Computed values

* monoclinic C2H3BF4LiN [P21/c, monoclinic]: r²SCAN+rVV10 layer-to-layer distance in the crystal 7.53 Å, d_min (interlayer, atom to atom) 2.54 Å
* stannite-type Cu2HgSnTe4, shear strain of +2.25% between the [110] and [001] directions: MACE-MPA-0 (machine-learned potential) lowest Γ-point phonon frequency excluding acoustic modes (imaginary reported as negative) 38.62 cm⁻¹
* trigonal Al1 Cu1 Ti2 [P3m1, trigonal], neutral vacancy on the Al sublattice (VAl) (next to 6 Al, 3 Cu and 3 Ti), 32-atom cell, chemical potentials of the pure elements: PET-MAD-S 1.6 (machine-learned potential) defect formation enthalpy ΔH_f 2.05 eV
* rhombohedral Al4 C5 Zr2 [R-3m, rhombohedral], electrons in the conduction band: HSE06 + SOC peak relaxation-time-normalized power factor at 300 K 0.89 ×10¹⁰ W/(m K² s), peak relaxation-time-normalized power factor at 600 K 2.9 ×10¹⁰ W/(m K² s), peak relaxation-time-normalized power factor at 900 K 6.2 ×10¹⁰ W/(m K² s)
* tetragonal Al1 Hf4 P1 [P4/mcc, tetragonal]: r2SCAN meta-GGA ω_p 3.21 eV, RMS Fermi velocity 4.28 ×10⁵ m/s, resistivity–mean free path product (ρλ) 23.1 ×10⁻¹⁶ Ω m², plasma frequency along the direction where it is lowest 2.52 eV, largest intraband plasma frequency 4.27 eV, best-axis ρλ 14.6 ×10⁻¹⁶ Ω m²
* BaB2O4 [R-3c]: r2SCAN meta-GGA Fröhlich polaron constant α of conduction electrons 3.48, electron polaron binding energy 165 meV, electron effective mass including polaronic renormalisation 1.3 m_0, Fröhlich polaron coupling constant for holes 9.29, ⟨ħω_LO⟩ 45 meV
* C2H10N2O5 [P21212]: r²SCAN+D3(BJ) mean atomic volume 7.9 A^3/atom; vs experiment: volume 8.12 Å³/atom (diffraction)
* monoclinic ordered In0.75Al0.25As [Pm, monoclinic], substitutional Cd impurity at the Al site (CdAl) (site 1 of 2), 1 in every 4 substituted: HSE06 hybrid DFT (remark: doubtful: it includes the strain energy of another functional's geometry) substitutional energy 1.59 eV
* orthorhombic Cs1 Na1 Te3 Zr1 [Cmcm, orthorhombic]: r²SCAN+rVV10 mean atomic volume 40.0 A^3/atom
* monoclinic Rb2 Sc1 Se4 Y1 [P2/m, monoclinic]: r²SCAN+rVV10 mean atomic volume 28.7 A^3/atom
* ThCr2Si2-type BaPd2As2 [I4/mmm]: HSE12s mean atomic volume 20.8 A^3/atom
* AuS2Cl [C2221], +1% uniaxial strain along [100]: DFT-LDA mean atomic volume 23.1 A^3/atom